{"compound": "Ga3P2As", "space_group": "Pmn21", "system": "on the lattice of Al3P2As", "method": "SOGGA11-X", "calculated band gap [eV]": 3.74}
{"compound": "BiCuSe2", "space_group": "P3m1", "method": "r2SCAN+rVV10", "calculated band gap [eV]": 0.45}
{"compound": "trigonal Cs2LiCrF6", "space_group": "P-3m1, trigonal", "method": "PBEsol", "calculated band gap [eV]": 2.46}
{"compound": "HfZrSn2S8", "space_group": "P2/m", "system": "+6.75% shear strain between [100] and [010]", "method": "PBEsol0", "calculated band gap [eV]": 1.57}
{"compound": "tetragonal KPdPS4", "space_group": "I4/mcm, tetragonal", "method": "r2SCAN+rVV10", "calculated band gap [eV]": 1.52}
{"compound": "tetragonal PdNi4Zn5", "space_group": "P4/mmm, tetragonal", "method": "HSE06", "calculated band gap [eV]": 0.00}
{"compound": "tetragonal CaLaCu2O5", "space_group": "P4/mmm, tetragonal", "method": "HSE06", "calculated band gap [eV]": 0.63}
{"compound": "cubic MgTiIrGa", "space_group": "F-43m, cubic", "system": "uniaxial strain ∥ [111]: +2%, transverse dimensions constant", "method": "r2SCAN+SOC", "calculated band gap [eV]": 1.07}
{"compound": "monoclinic AgInSn3(001) slab", "space_group": "C2/m, monoclinic", "system": "5.8 Å thick layer", "method": "HISS", "calculated band gap [eV]": 0.00}
{"compound": "BaVN2", "space_group": "P4/nmm", "method": "HISS", "calculated band gap [eV]": 0.00}
{"compound": "tetragonal Mo4Cr5", "space_group": "I4/mmm, tetragonal", "method": "HSEsol", "calculated band gap [eV]": 0.00}
{"compound": "cubic ZnCo4S8", "space_group": "F-43m, cubic", "method": "HSE06", "calculated band gap [eV]": 0.00}
{"compound": "monoclinic CaCdBi2S4Br2", "space_group": "C2/m, monoclinic", "method": "r2SCAN", "calculated band gap [eV]": 2.23}
{"compound": "monoclinic Pt5Ni", "space_group": "Pm, monoclinic", "method": "LDA", "calculated band gap [eV]": 0.00}
{"compound": "cubic Ba4Bi3InO12", "space_group": "Im-3m, cubic", "method": "HSE06", "calculated band gap [eV]": 0.00}
{"compound": "monoclinic LiAg3Ru2O6(010) slab", "space_group": "C2/m, monoclinic", "system": "4.4 Å thick layer", "method": "HSE06", "calculated band gap [eV]": 0.55, "expt.": "bulk LiAg3Ru2O6 (C2/m): band gap = 0.1 eV (powder, optical conductivity)"}
{"compound": "Ag4Sn", "space_group": "I4/m", "method": "HSE06", "calculated band gap [eV]": 0.00}
{"compound": "orthorhombic YRu2CP(100) slab", "space_group": "Cmcm, orthorhombic", "system": "5.6 Å thick layer", "method": "SOGGA", "calculated band gap [eV]": 0.00}
{"compound": "MgHg3ZnTe5", "space_group": "R3m", "system": "at 4.5 GPa", "method": "r2SCAN", "calculated band gap [eV]": 0.42}
{"compound": "hcp Al", "space_group": "P63/mmc", "system": "(10-11) surface, 15.3 Å film", "method": "r2SCAN+D3(BJ)-ATM", "calculated band gap [eV]": 0.00, "expt.": "bulk Al (Fm-3m): band gap = 0 eV (a metal, no gap)"}
{"compound": "rhombohedral Cs3Tm3PuS8", "space_group": "R-3m, rhombohedral", "method": "r2SCAN+rVV10", "remark": "4f levels left out", "calculated band gap [eV]": 0.81}
{"compound": "cubic NiInGe", "space_group": "F-43m, cubic", "method": "HISS", "calculated band gap [eV]": 0.00}
{"compound": "tetragonal VNi3Zn2", "space_group": "P4/mmm, tetragonal", "method": "r2SCAN", "calculated band gap [eV]": 0.00}
{"compound": "La2Au", "space_group": "Cmc21", "method": "r2SCAN", "calculated band gap [eV]": 0.00}
{"compound": "orthorhombic YPdZn2Al", "space_group": "Imm2, orthorhombic", "method": "HSE06", "calculated band gap [eV]": 0.00}
{"compound": "hexagonal Y4TeS3", "space_group": "P6_3/mmc, hexagonal", "method": "HSE06", "calculated band gap [eV]": 0.00}
{"compound": "rhombohedral Sr3Ca5Ni2S12", "space_group": "R32, rhombohedral", "system": "-2.4% biaxial strain parallel to (11-20)", "method": "HSE06", "calculated band gap [eV]": 0.92}
{"compound": "tetragonal ErCo4B4", "space_group": "P4_2/nmc, tetragonal", "method": "r2SCAN", "remark": "4f levels left out", "calculated band gap [eV]": 0.00}
{"compound": "monoclinic Cs3Ho2TmSe6", "space_group": "C2/m, monoclinic", "method": "r2SCAN+rVV10", "remark": "4f levels left out", "calculated band gap [eV]": 2.09}
{"compound": "monoclinic SrCuSbOSe2", "space_group": "P2_1/m, monoclinic", "method": "r2SCAN", "calculated band gap [eV]": 1.27}
{"compound": "GaSe2", "space_group": "P1", "system": "+0.8% uniaxial strain along [100]", "method": "HSE06", "calculated band gap [eV]": 1.51}
{"compound": "rhombohedral BiNiO3", "space_group": "R3, rhombohedral", "method": "HSE06", "calculated band gap [eV]": 1.62, "expt.": "BiNiO3 (triclinic distorted perovskite, P-1): band gap = 1.1 eV (powder, soft X-ray emission and absorption)"}